Calculated properties

Task: estimate the HSE06 hybrid DFT result for Cu8In in I4/mmm.
Answer: computed band gap 0.00 eV

Task: estimate the HSE06 hybrid DFT result for PbBi₂O₄ in Cmcm.
Answer: computed band gap 2.00 eV

Task: estimate the HSE06 hybrid DFT result for Pu2OBr8 in Immm.
Answer: computed band gap 1.14 eV

Task: estimate the HSE06 hybrid DFT result for NiGeTeO₆ in P3̄1c.
Answer: computed band gap 4.05 eV

Q: What does HSE06 hybrid DFT give for AgPd(BF₄)F₂ in P1?
A: The computed band gap is 3.07 eV.

Q: What does HSE06 hybrid DFT give for Co₃Se₄ in C2/m?
A: The computed band gap is 0.16 eV.

Q: What does HSE06 hybrid DFT give for FeGeP6 in C2/m?
A: The computed band gap is 0.00 eV.

Q: What does HSE06 hybrid DFT give for TiCoAgCu in P4mm (2 GPa)?
A: The computed band gap is 0.00 eV.

Task: estimate the r2SCANh result for BiInO₄ in Cmmm.
Answer: computed band gap 0.69 eV

Task: estimate the r2SCAN+rVV10 result for a Ni₂GaS₃(010) slab in Cc (5.4 Å thin film).
Answer: computed band gap 0.00 eV

Q: What does HSE06 hybrid DFT give for K₂LiCrBr₆ in P3̄m1?
A: The computed band gap is 3.00 eV.

Q: What does HSE06 hybrid DFT give for HfVO₄ in C2/m?
A: The computed band gap is 3.04 eV.

Task: estimate the r2SCAN+rVV10 result for Li₂IBr in P3m1.
Answer: computed band gap 4.66 eV

Q: What does r2SCAN+rVV10 give for CsGaNpBr₆ in P312?
A: The computed band gap is 1.07 eV.

Q: What does HSE06 hybrid DFT give for the (010) surface of MgZn3S4 in Cm (5.8 Å film)?
A: The computed band gap is 3.94 eV.
When Zn0.75Mg0.25S (alloy, P63mc) is measured, the band gap is 3.95 eV (film, 300 K, optical transmission).

Task: estimate the HSE06 hybrid DFT result for KPb₂MnBr₈ in P2/m.
Answer: computed band gap 0.00 eV

Q: What does r2SCAN meta-GGA give for LiV4S8 in C2/m?
A: The computed band gap is 0.00 eV.

Q: What does HSE06 hybrid DFT give for WZrSiGe in Pmm2?
A: The computed band gap is 0.00 eV.

Q: What does HSE06 hybrid DFT give for Cu₃(TeO₃)₂Br₂ in C2/m?
A: The computed band gap is 3.05 eV.

Q: What does HSE06 hybrid DFT give for Pb₂Sn₂HgS₅ in Cm (Cm-ordered, unlike-pair fraction 38%)?
A: The computed band gap is 1.05 eV.

Q: What does HSEsol give for Pb₅Si₂C in Cmm2?
A: The computed band gap is 0.00 eV.

Q: What does LDA (VWN) give for ScZrRhCu in F4̄3m ((001) in-plane biaxial strain of +2.25%)?
A: The computed band gap is 0.00 eV.

Task: estimate the HSE06 hybrid DFT result for Cs₄SrPu₃O₁₂ in Im3̄m.
Answer: computed band gap 1.85 eV

Q: What does DFT (PBEsol) give for SnGe₈C in R3m?
A: The computed band gap is 0.00 eV.

Task: estimate the HSE06 hybrid DFT result for BaRh₂Sn₂ in I4/mmm.
Answer: computed band gap 0.00 eV

Task: estimate the HSE06 hybrid DFT result for Mg₃Pb₃Se₅Te in P3m1.
Answer: computed band gap 1.48 eV

Task: estimate the HSE06+D3(BJ) result for NbMo₃Se₇Te in P3m1 ((0001) in-plane biaxial strain of -2%).
Answer: computed band gap 0.00 eV

Task: estimate the r2SCAN+rVV10 result for Cu2CrS4 in P-42m.
Answer: computed band gap 0.38 eV

Task: estimate the sX-LDA result for Zr4S2Se5Te in P3m1 (-0.75% biaxial strain in the (0001) plane).
Answer: computed band gap 0.00 eV

Task: estimate the HSE06 hybrid DFT result for SmScGe₂O₇ in C2 (remark: 4f levels left out).
Answer: computed band gap 5.78 eV

Q: What does r2SCAN+rVV10 give for Ba₂LuO₃Cl in P4/nmm?
A: The computed band gap is 3.49 eV.

Q: What does HSE06 hybrid DFT give for Al2TeO6 in P42/mnm?
A: The computed band gap is 4.41 eV.